Computed values

We ran r2SCAN on Nb4FeSi (I422) and found that its ΔE_f is -0.32 eV atom⁻¹.

We ran r2SCAN on Rh₄Ir₄Pt₅ (I4/m, tetragonal) and found that its reflectivity (450 nm) is 76 %, its reflectivity (550 nm) is 79 %, its reflectivity (633 nm) is 80 % and its reflectivity (650 nm) is 80 %.

When Zn₄SiS₆ (Cc, monoclinic) is calculated with r2SCAN, the Froehlich coupling parameter of the electron polaron is 0.826, the e⁻ polaron binding energy is 29 meV, the polaronic electron mass is 0.31 mₑ, the hole Fröhlich coupling constant is 1.46, the binding energy of the hole polaron is 53 meV and the h⁺ polaron eff. mass is 1.1 mₑ.

We ran r2SCAN on LaPtPO (P4/nmm, tetragonal) and found that its position of the reflectivity dip is 630 nm and its reflectivity at the dip wavelength is 12 %.

When PbLa₂SnO₆ (R3, rhombohedral) is calculated with r2SCAN, the directional harmonic mean hole mass ⟨1/m_h*⟩⁻¹ is 2.046 mₑ, the arithmetic mean of the Voigt and Reuss shear moduli is 34.51 GPa, the Young's modulus (Voigt–Reuss–Hill average) is 92.07 GPa, the C11 is 201.5 GPa and the C12 is 121.6 GPa.

We ran r2SCAN on Sc₄Pd₂Pt₃ (C2/m, monoclinic) and found that its Sc–Pt nearest-neighbor distance is 2.67 Å and its Sc–Pd nearest-neighbor distance is 2.74 Å.

When AgHgS (C2/m, monoclinic) is calculated with HSE06, the computed minimum direct band gap is 2.02 eV.

We ran PBE0 on rock-salt YbSe and found that its lattice parameter along the a axis is 5.962 Å. Measurements on it find a = 5.93 Å.

We ran r2SCAN+rVV10 on MgZnSe2 (Cm) and found that its K/μ is 2.67, its v_l is 4.54 km s⁻¹, its shear wave velocity is 2.27 km s⁻¹, its Debye velocity is 2.55 km s⁻¹, its θ_D is 262 K and its minimum lattice thermal conductivity κ_min is 0.60 W/m-K.

When tetragonal Sn(100)/cubic GaN(110) is calculated with r2SCAN+rVV10 (remark: this method failed a lab check: work of separation), the ideal work of separation is 1.16 J m⁻².

We ran r2SCAN on Mg₄Pd₁₅Te (P4/mmm, tetragonal) and found that its CIELAB lightness L* is 82, its CIE 1976 a* coordinate is 0.00, its CIELAB b* is 0.00 and its C*_ab is 0.00.

We ran r2SCAN on Zn2GaAl8 (C2/m) and found that its bare Drude plasma energy is 10.63 eV, its minimum Drude plasma frequency over polarization directions is 10.25 eV, its lowest-energy plasmon is 15.42 eV, its −Re(ε)/Im(ε) at a wavelength of 633 nm is 1.2, its solar absorptivity of the opaque material is 10 % and its visible light transmission (VLT) through a 10 nm film is 7 %.

We ran r2SCAN with HSE06 band edges on a V_Sc center in SrSc₂S₄ (Pnma, orthorhombic) (site 4c at 0.06 0.25 0.39) (remark: further charges may be stable) and found that its zero-phonon line for electron capture in charge state +1 is 1.17 eV and its classical barrier for nonradiative electron capture in the +1 charge state is 0.00 eV.

When Mg₃RhSn (Cmcm, orthorhombic) is calculated with r2SCAN, the ħω_p is 4.42 eV, the √⟨v_F²⟩ is 5.99 ×10⁵ m/s, the λ × ρ_0 is 16.5 ×10⁻¹⁶ Ω m², the minimum plasma frequency is 3.65 eV, the maximum plasma energy ħω_p is 4.98 eV and the ρλ product along the best axis is 13.2 ×10⁻¹⁶ Ω m².

We ran r2SCAN on TiRhGe (Pnma, orthorhombic) and found that its interband ε_2 averaged over 800–2500 nm is 30.

When RbCaAsO₄ (Cmcm, orthorhombic) is calculated with r2SCAN shifted to the HSE06 gap, the real part of the refractive index for E ∥ a at 589 nm is 1.69, the refractive index along the b axis at 589 nm is 1.73 and the refractive index n_c at 589 nm is 1.69.

When a randomly substituted solid solution of Ag₀.₉Cu₀.₁AlO₂ (R3̄m, rhombohedral) is calculated with r2SCAN, the ΔE_f is -2.19 eV atom⁻¹.

When SrMgPtGe₂ (I4̄m2, tetragonal) (+1.5% biaxial strain in the (001) plane) is calculated with PBEsol, the lowest zone-center optical phonon frequency (negative if imaginary) is 66.33 cm⁻¹.

When CaTiN2 (P4/nmm) is calculated with r2SCAN, the ΔE_f is -1.64 eV atom⁻¹.

When BaS2 (Immm) (+3.6% biaxial strain in the (010) plane, other dimensions held) is calculated with HSE06, the computed band gap is 2.13 eV. Experimentally, BaS2 (C2/c) has a band gap of 2.72 eV (nanostructure, diffuse reflectance).

When LaIn₄AgS₈ (R3m, rhombohedral) is calculated with PET-OMat-S (machine-learned potential) (remark: without LO-TO splitting), the maximum zone-center phonon frequency (no LO-TO splitting) is 321 cm⁻¹.

When Al2B3N4P (Imm2) is calculated with HSE06, the computed E_g (direct) is 1.998 eV.

We ran PBEsol on double perovskite Ba₂LuIrO₆ and found that its spin-resolved plasma frequency (minority channel) is 2.0 eV, its minority-spin DOS at E_F is 0.31 per eV per atom, its EPC constant λ for minority-spin electrons is 0.28 and its transport EPC parameter in the minority spin channel is 0.31.

We ran r2SCAN+rVV10 with dielectric-dependent hybrid r2SCAN band edges on F-43m CuCl(110) on I-42d CuAlS2(110) (remark: this method missed its lab check) and found that its valence-band offset (film minus the substrate) is -0.32 eV and its conduction-band offset (film minus the substrate) is -0.71 eV.